compound & symmetry & system & theory & result & observed \\
\hline
ZrNi4B & No. 191 & - & r2SCAN & density 8.13 g/cm^3; energy above the convex hull of competing phases 31 meV/atom; cohesive energy 5.52 eV atom⁻¹; DOS(E_F) 0.51 per eV per atom & - \\
Mg2Cd4ZnHgTe8 & No. 44 & - & PET-OMat-S (machine-learned potential) & bulk elastic modulus 35 GPa & - \\
ordered Mg0.5Zn0.5Se & No. 156 & - & PBEsol on HSE06 bands + spin-orbit coupling & electron mobility averaged over all directions at 300 K 458.4 cm²/(V s); basal-plane electron mobility at 300 K 482.1 cm²/(V s); c-axis component of the electron mobility tensor at 300 K 410.8 cm²/(V s); 300 K electron mobility averaged within the strain plane 482.1 cm²/(V s); electron mobility perpendicular to the strained plane at 300 K 410.8 cm²/(V s); μ_h (300 K, directional average) 34.74 cm²/(V s) & - \\
RuTcBr6 & No. 162 & - & r2SCAN+rVV10 & density 5.17 g/cm^3; energy above the convex hull of competing phases -4 meV/atom; cohesive energy 3.27 eV atom⁻¹ & - \\
TlWCl5 & C2/m & - & r2SCAN & density 5.01 g/cm^3; energy above the convex hull of competing phases 78 meV/atom; cohesive energy 3.41 eV atom⁻¹ & - \\
wurtzite ZnS & No. 186 & -1% strain applied along the [0001] axis & PBEsol & theoretical energy band gap 2.2 eV & unstrained ZnS (2H, P63mc): band gap 3.91 eV (2 K, gap at Gamma) \\
α-SnO & No. 129 & two-dimensional (2D) nanosheet, 2-layer-thick film & r2SCAN+rVV10 & cleavage energy 0.5 J/m² & - \\
Ga2Al3Sb2As3 & No. 8 & - & PET-OMat-S (machine-learned potential) & bulk elastic modulus 56 GPa & - \\
Pb2InF7 & Cm & - & r2SCAN+rVV10 & formation enthalpy -2.7 eV atom⁻¹ & - \\
zinc-blende CuO & - & - & r2SCAN & volume per atom 11 A^3/atom & CuO (C2/c): volume 10.11 Å³/atom (diffraction) \\
CsVF6 & No. 216 & - & r2SCAN+rVV10 & density 2.87 g/cm^3; cohesive energy 4.47 eV atom⁻¹ & - \\
Rb3V3O8 & No. 164 & - & r2SCAN & density 4.06 g/cm^3; energy above the convex hull of competing phases 2 meV/atom; cohesive energy 5.31 eV atom⁻¹ & - \\
WMoO4 & Cm & sheet, 2 layers & PET-MAD-S 1.6+D3(BJ) (machine-learned potential) & cleavage energy 0.4 J/m² & - \\
LiAl4 & P-3m1 & - & r2SCAN & density 2.35 g/cm^3; energy above the convex hull of competing phases 79 meV/atom; DOS(E_F) 0.40 per eV per atom & - \\
Au & - & - & PW91 & volume per atom 18 A^3/atom & volume 16.88 Å³/atom (293 K, diffraction) \\
HfN & P63/mmc & - & PBEsol & D(E) averaged from about 0.2 eV below to about 0.2 eV above E_F 0.255 states/eV per atom; ħω_p (directional average) 5.441 eV; basal-plane Drude plasma energy ħω_p 3.768 eV; intraband plasma frequency ω_p (E ∥ c) 7.772 eV; direction-averaged ρλ 12.46 10⁻¹⁶ Ω m²; ρλ perpendicular to the c-axis 27.54 10⁻¹⁶ Ω m² & HfN (Fm-3m): plasma energy 8.09 eV (film, 295 K, Drude-Lorentz fit to published optical spectra), plasma energy 8.01 eV (film, 295 K, Drude-Lorentz fit to published optical spectra) \\
CsPaF6 & P-31c & - & HSE06 & theoretical energy band gap 6.8 eV & - \\
HgBr2 & R-3m & - & r2SCAN+D3(BJ) & density 6.685 g/cm^3; average distance from each atom to its closest neighbor 2.831 Å; lattice constant a 4.057 Å; c lattice constant 18.84 Å; average distance from the Hg site to its 6 nearest neighbors 2.831 Å & HgBr2 (rhombic, Cmc21): density 6.109 g/cm³ (298 K) \\
TaTiCo6 & No. 187 & - & PET-OMat-S (machine-learned potential) & lowest zone-center optical phonon frequency (negative if imaginary) 100.2 cm-1 & - \\
Mg2NiIrO6 & No. 2 & - & r2SCAN+U & maximum atomic magnetic moment μ_max 1.63 μB; spontaneous magnetization 0.00 T & - \\
AlHF2 & No. 46 & - & r2SCAN & density 2.56 g/cm^3; energy above the convex hull of competing phases 40 meV/atom; cohesive energy 4.48 eV atom⁻¹ & - \\
LaEuO2Se & No. 63 & - & the Hubbard-I limit (on PBEsol, with multiplets scaled to measurement) & Hubbard-I f-ion valence 3; energy to transfer an electron from the valence band to the f shell (Hubbard-I) 2.1 eV & - \\
NiAs-type ScTe & P63/mmc & - & r2SCAN & D(E) averaged from about 0.2 eV below to about 0.2 eV above E_F 0.698 states/eV per atom; average band velocity magnitude at E_F 3.675 10⁵ m/s; polycrystalline shear modulus in the Voigt-Reuss-Hill approximation 36.13 GPa; VRH Young's modulus 91.75 GPa; stiffness matrix element C11 94.90 GPa; stiffness matrix element C12 34.66 GPa & - \\
NbO2(ClO2) & No. 4 & - & r2SCAN+rVV10 & min. optical phonon freq. 60 cm-1; highest Γ-point phonon frequency including LO–TO splitting 933 cm-1; total hyperbolic bandwidth 648 cm-1; lowest polar phonon frequency 60 cm-1 & - \\